Computed values

LiZnAsO4 (I-4, tetragonal), in the unit cell of LiZnPO4 by HSE06 hybrid DFT -> computed band gap 5.33 eV
CrCuAl (P4/nmm), (101) surface, 8.3 Å film by HSE12s -> computed band gap 0.00 eV
Ag3S2 (Fdd2) by HSE06 hybrid DFT -> computed band gap 0.00 eV
K2ReI2Br4 (C2/m, monoclinic) by HSE06 hybrid DFT -> computed band gap 2.64 eV
MoNi3 (P63/mmc) by optB86b-vdW -> computed band gap 0.00 eV
SnMoS4 (Cm), +4.5% biaxial strain in the (100) plane, other dimensions held by rVV10 -> computed band gap 0.00 eV
KCd2IO6 (R3, rhombohedral) by HSE06 hybrid DFT -> computed band gap 2.94 eV
RbLiBaCl4 (P2_1/m, monoclinic) by HSE06 hybrid DFT -> computed band gap 6.39 eV
NaTeAsO5 (P-1, triclinic) by LC-ωPBE -> computed band gap 9.79 eV
MgZn3O4 (Cm) by evGW0 -> computed band gap 4.05 eV [experiment: Mg0.25Zn0.75O (alloy, wurtzite, P63mc): band gap 3.8 eV (film, 300 K, optical absorption)]
La3CuZn2CdSi2 (Amm2, orthorhombic) by BEEF-vdW -> computed band gap 0.00 eV
K2Co3O6 (C2, monoclinic) by HSE06 hybrid DFT -> computed band gap 2.83 eV
Zn3Hg5S8 (Pm), on the lattice of Zn3Cd5S8 by PBEsol+D3 (remark: doubtful: the gap is so narrow that the bands may be crossed or inverted) -> computed band gap 0.12 eV
Sc2Cu2Ge3 (Cmcm, orthorhombic) by r2SCAN meta-GGA -> computed band gap 0.00 eV
In4PN2Sb (I-4) by GGA-PBEsol -> computed band gap 0.00 eV
TiAl2Si (Cmcm, orthorhombic), in the unit cell of ZrAl2Si by HSE06 hybrid DFT -> computed band gap 0.00 eV
BaAg4In (F-43m, cubic) by r2SCAN meta-GGA -> computed band gap 0.00 eV
Fr2Rb3F6 (C2/m, monoclinic) by HSE06 hybrid DFT -> computed band gap 0.00 eV
Ti2NbWC3 (Cm, monoclinic) by PBEsol+DMFT -> computed band gap 0.00 eV
Ti2WAl (110) (P4/mmm, tetragonal), film 9.1 angstroms in thickness by HSE06 hybrid DFT -> computed band gap 0.00 eV
CuFeIrO6 (C2/c, monoclinic) by r²SCAN+U -> computed band gap 0.10 eV
Sr4Hf3O10 (I4/mmm, tetragonal), -0.5% (110) biaxial strain by HSE06 hybrid DFT -> computed band gap 5.23 eV
Ni2GaSnAl (P2/m) by r2SCAN meta-GGA -> computed band gap 0.00 eV
AgZn3InS5 (P1, triclinic) by HSE06 hybrid DFT -> computed band gap 2.41 eV